Task: estimate the PBEsol result for Sc2AuIn in P4/mmm, tetragonal (under 0.5 GPa pressure).
Answer: computed band gap 0.00 eV

Task: estimate the LDA result for 3R-TaSe2 in R3m (at 6 GPa).
Answer: computed band gap 0.00 eV
In experiments on TaSe2 (R3m) at ambient pressure, the band gap is 0 eV (a metal, no gap).

Q: What does HSE06 give for Rb2KAsBr6 in Fm-3m, cubic?
A: The computed band gap is 3.69 eV.

Task: estimate the r2SCAN result for Co5NiGeSi in Pmmn, orthorhombic.
Answer: computed band gap 0.00 eV

Task: estimate the HSE06 result for BaCaPBr in R3m.
Answer: computed band gap 2.07 eV

Task: estimate the mBJ result for Sn2SeS3 in R-3m (+2.4% biaxial strain in the (0001) plane).
Answer: computed band gap 1.50 eV

Task: estimate the vdW-DF3-opt1 result for Hf2RhCu3 in P4mm (at 16 GPa).
Answer: computed band gap 0.00 eV

Q: What does HSE06 give for NiIrO4 in P2/c, monoclinic?
A: The computed band gap is 1.05 eV.

Q: What does DD-RSH-CAM with spin-orbit coupling give for Cd3Ga2Te6 in C2?
A: The computed band gap is 1.55 eV.

Task: estimate the r2SCAN+U+rVV10 result for Cu(BF4)F in P-1.
Answer: computed band gap 3.39 eV

Q: What does HSE06 give for BaSiF6 in Fm-3m?
A: The computed band gap is 9.18 eV.

Q: What does HSE06 give for Cu2NiSnO4 in P2/m, monoclinic?
A: The computed band gap is 2.02 eV.

Q: What does GW (G0W0 from HSE06) give for SrNi4O8 in R-3m, rhombohedral?
A: The computed band gap is 2.17 eV.

Q: What does r2SCAN+rVV10 give for RbLiTcBr6 in P-31c, trigonal?
A: The computed band gap is 1.92 eV.

Task: estimate the r2SCAN result for Ba6Si in Cmcm.
Answer: computed band gap 0.00 eV

Task: estimate the optB88-vdW result for the ZrTiGe (001) surface in I4/mmm, tetragonal (14.8 Å thick film).
Answer: computed band gap 0.00 eV

Task: estimate the GW (G0W0 from r2SCAN) result for SrGa4O7 in C2/c, monoclinic.
Answer: computed band gap 5.21 eV

Q: What does HSE06 give for LaHfTaO6 in P-31c, trigonal?
A: The computed band gap is 6.02 eV.

Q: What does r2SCAN give for Mn3Co2 in R-3m, rhombohedral?
A: The computed band gap is 0.00 eV.

Task: estimate the PBEsol result for Ca2C in Fm-3m, cubic.
Answer: computed band gap 0.18 eV

Q: What does HSE06 give for LaGd3S6 in P21/m, monoclinic?
A: The computed band gap is 1.88 eV.

Task: estimate the HSE06 result for BaSr2UN4 in Fmm2, orthorhombic.
Answer: computed band gap 2.26 eV

Task: estimate the HSE06 result for CeCr(PO4)2 in P-3, trigonal.
Answer: computed band gap 4.72 eV

Q: What does r2SCAN give for NaAg2LuF8 in I422?
A: The computed band gap is 1.40 eV.